[r2SCAN] La5Sn3Se in P63/mcm: Curie point temperature = 94 K, mean-field transition temperature T_MF = 132 K, T_CW = 132 K, magnon energy bandwidth = 239 meV
[r2SCAN] Rb2LiZnF6 in R-3m: Curie point temperature = 54 K, mean-field transition temperature T_MF = 72 K, T_CW = 70 K, magnon energy bandwidth = 67 meV
[r2SCAN] CaRh3O4 in Pm-3n: Curie point temperature = 58 K, mean-field transition temperature T_MF = 83 K, T_CW = 83 K, magnon energy bandwidth = 243 meV
[r2SCAN] Ba3AcMn2O8 in Amm2, no. 38: Curie point temperature = 307 K, mean-field transition temperature T_MF = 502 K, T_CW = 502 K
[r²SCAN+U] kosmochlor (NaCrSi2O6): Curie point temperature = 6.7 K, mean-field transition temperature T_MF = 13 K, T_CW = 13 K, magnon energy bandwidth = 4.3 meV, spin-wave stiffness constant D = 4.8 meV Å², exchange stiffness constant A_ex = 0.06 pJ/m [expt.: Curie-Weiss temperature = -0.25 K (from the magnetic susceptibility, on a polycrystal)]
[r2SCAN] CrPSe in P2_13, no. 198: Curie point temperature = 565 K, mean-field transition temperature T_MF = 725 K, T_CW = 725 K, magnon energy bandwidth = 176 meV, spin-wave stiffness constant D = 375 meV Å², exchange stiffness constant A_ex = 8.4 pJ/m
[r²SCAN+U] CrVMoO6 in P4_2nm, no. 102: Curie point temperature = 213 K, mean-field transition temperature T_MF = 277 K, T_CW = 204 K, magnon energy bandwidth = 166 meV, spin-wave stiffness constant D = 176 meV Å², exchange stiffness constant A_ex = 3.8 pJ/m
[r²SCAN+U] Mn3Cr3Sb2O16 in Cm, no. 8: Curie point temperature = 62 K, mean-field transition temperature T_MF = 504 K, T_CW = 280 K, magnon energy bandwidth = 214 meV